crystal & space group & case & method & cell volume per atom [Å^3/atom] & expt. \\
\hline
Cs₂NaFe(CN)₆ & P2₁/c & - & DFT (r2SCAN) & 19.6 & volume 19.83 Å³/atom (diffraction) \\
ordered Ag₂Se₀.₅S₀.₅ & Imma & - & DFT (r2SCAN) & 20.7 & - \\
Co₅CuTi₆ & Cmmm & (100) plane strained biaxially by -2% & DFT (PBEsol) & 12.7 & - \\
CsKLi2Cd2O4 & Cm & - & vdW-DF-C09 & 16.3 & - \\
MnFeGa₂ & P4/mmm & - & DFT (r2SCAN) & 13.5 & - \\
Y₃Mg₃Ag₂ & P6̄2m & - & DFT (r2SCAN) & 25.5 & - \\
KGeON & Pca2₁ & - & DFT (r2SCAN) & 15.2 & - \\
RbLaGe₂Cl₈ & P1̄ & - & r2SCAN+rVV10 & 31.0 & - \\
InGa₂P₃ & I4̄m2 & (001) plane strained biaxially by +1.2% & PBEsol+D3 & 22.0 & - \\
HfSiSe & I4/mmm & - & r2SCAN+rVV10 & 19.2 & HfSiSe (P4/nmm): volume 18.27 Å³/atom (diffraction) \\
LiBaYO₃ & Cmcm & - & DFT (r2SCAN) & 14.6 & - \\
Cs₃Nb₂AsSe₁₁ & Cc & - & HSE06+D3 & 29.4 & volume 31.08 Å³/atom (diffraction) \\
Sr2Rh5Ge4 & Fmmm & - & DFT (r2SCAN) & 18.9 & - \\
Y₃NiZn₂Al₃ & P6̄2m & under uniaxial strain of -1% in the [0001] direction & MACE-MPA-0 (machine-learned potential) & 19.8 & - \\
La₄InSb₂ & I4̄2d & - & r2SCAN+rVV10 & 32.9 & - \\
Sr₃WN₄ & C2/c & - & DFT (r2SCAN) & 18.9 & - \\
ordered Mg₀.₇₅Cd₀.₂₅S & P4̄3m & - & DFT (r2SCAN) & 23.3 & - \\
Fr₂YCuBr₆ & Fm3̄m & - & r2SCAN+rVV10 & 32.6 & - \\
Nb2GaC MAX phase & P63/mmc & -1% uniaxial strain along [0001] & PET-OMAD-S (machine-learned potential) & 14.1 & - \\
WSb₂Se₅ & P1 & - & r2SCAN+rVV10 & 26.8 & - \\
Al2Ge2O7 & P43212 & - & DFT (r2SCAN) & 10.6 & Al2Ge2O7 (C2/c): volume 11.39 Å³/atom (diffraction) \\
CaAgF₄ & I4/mcm & - & DFT (r2SCAN) & 13.7 & - \\
ordered AsTeI₀.₂₅Cl₀.₇₅ & R3m & - & r2SCAN+rVV10 & 28.8 & - \\
Cr₄RuIr₄ & Imm2 & - & DFT (PBEsol) & 12.8 & - \\